Simulation summary

In experiments on RhV (P4/mmm), the volume is 13.58 Å³/atom (diffraction). Calculations on RhV (Cmcm) with TM yield a volume of 13.5 Å³/atom.

Calculations on MgS$_{4}$Zn$_{3}$ (P$\bar{4}$3m) with r2SCAN meta-GGA yield a strongest infrared line of 278 cm-1, a strongest infrared line's intensity of 1608 km/mol, a total infrared intensity of 2409 km/mol and a highest polar longitudinal frequency of 396 cm-1.

With r2SCAN meta-GGA, we obtain for AsCTi$_{3}$ (Cmcm) a field gradient Vzz (C) of -0.39 ×10²¹ V/m², a field gradient's asymmetry (C) of 0.33, a field gradient Vzz (As) of -4.04 ×10²¹ V/m², a field gradient's asymmetry (As) of 0.47, a quadrupole coupling size (As) of 30.4 MHz and a highest NQR line (As) of 15.7 MHz.

Calculations on BaO$_{6}$RuScSr (F$\bar{4}$3m) with r2SCAN+rVV10 (remark: not the ground state) yield a volume of 13.0 Å³/atom.

Calculations on AgAuPt$_{2}$ (R$\bar{3}$m) with r2SCAN meta-GGA yield a formation energy of -0.03 eV/atom.

Calculations on rhombohedral Ba$_{3}$Nb$_{2}$O$_{8}$(0001)/orthorhombic Bi$_{2}$TeO$_{6}$(110) with r2SCAN+rVV10 yield a work of separation of 0.87 J/m², a shortest distance across of 2.16 Å and an interface dipole of -2.18 eV.

Calculations on BaP$_{2}$Pd$_{3}$ (C2/m) with r2SCAN meta-GGA yield a reflectance (450 nm) of 39 %, a reflectance (550 nm) of 41 %, a reflectance (633 nm) of 50 % and a reflectance (650 nm) of 51 %.

With HSE06 hybrid DFT, we obtain for Sc7Au2Te2 (Imm2) a free path beyond which half of the heat is carried at 300 K by the Boltzmann equation in HSE06 of 43.0 nm and a share of the heat-carrying phonons' scattering that is by four-phonon collisions in HSE06 at 300 K of 6.12 %.

Calculations on TlDyP2Se6 (P21) with r2SCAN+rVV10 yield a bulk modulus of 30 GPa.

Measurements on LiInTe2 (I-42d) find a density of 4.87 g/cm³ (tetragonal). With r2SCAN+rVV10, we obtain for chalcopyrite lithium indium telluride an energy above hull of 0.0 meV/atom, a cohesive energy of 3.07 eV/atom, a density of 4.79 g/cm³ and a formation energy with spin-orbit coupling of -0.741 eV/atom.

With r2SCAN+D3(BJ), we obtain for K3Na3H4F2 (Cm) a mean electronic relative permittivity of 2.428 and a long-wavelength refractive index (mean over directions) of 1.558.

With vdW-DF2, we obtain for Ba$_{3}$GeN (Pm$\bar{3}$m) (remark: without LO-TO splitting) a highest zone-center phonon of 109 cm-1.